Calculated properties

Calculations on double perovskite Ba2CdTeO6 with DFT-r2SCAN yield a r2SCAN electronic dielectric constant of 4.10.
Calculations on monoclinic rubidium hydrogen sulfide (space group P21/m) with DFT-r2SCAN yield a r2SCAN electronic dielectric constant of 2.70.
Calculations on α-BiB3O6 (space group C2) with DFT-r2SCAN yield a r2SCAN electronic dielectric constant of 3.31. Experimentally, it has an electronic permittivity of 2.9 (monoclinic, single crystal, along b, 300 K, polarized IR reflectivity).
With DFT-r2SCAN, we obtain for Li2ZnO2 (space group Fdd2) a r2SCAN electronic dielectric constant of 3.31.
Calculations on orthorhombic BaBiO2I (space group Cmcm) with DFT-r2SCAN yield a r2SCAN electronic dielectric constant of 4.47.
Calculations on cubic NaCu3TiS4 (space group P-43m) with DFT-r2SCAN yield a r2SCAN electronic dielectric constant of 5.79.
Calculations on tetragonal CdInAlTe4 (space group I-4) with DFT-r2SCAN yield a r2SCAN electronic dielectric constant of 7.87.
Calculations on MoO3 (space group R3c) with DFT-r2SCAN yield a r2SCAN electronic dielectric constant of 5.23. In experiments on MoO3 (Pnma), the electronic permittivity is 5.7.
Calculations on BaSn2S3 (space group Cm) with DFT-r2SCAN yield a r2SCAN electronic dielectric constant of 8.89.
Calculations on tetragonal Sr3PbS4 (space group I4/mmm) with DFT-r2SCAN yield a r2SCAN electronic dielectric constant of 6.00.
Calculations on corderoite (Hg3S2Cl2) with DFT-r2SCAN yield a r2SCAN electronic dielectric constant of 4.94.
With DFT-r2SCAN, we obtain for rhombohedral mercury titanate (space group R3c) a r2SCAN electronic dielectric constant of 7.00.
With DFT-r2SCAN, we obtain for spinel Y2CdS4 a r2SCAN electronic dielectric constant of 5.52.
With DFT-r2SCAN, we obtain for Te6BrCl2 (space group C2/m) a r2SCAN electronic dielectric constant of 12.65.
With DFT-r2SCAN, we obtain for hexagonal Lu2InGa3O9 (space group P63cm) a r2SCAN electronic dielectric constant of 4.02.
With DFT-r2SCAN, we obtain for wolframite-type GaTaO4 (space group P2/c) a r2SCAN electronic dielectric constant of 4.63.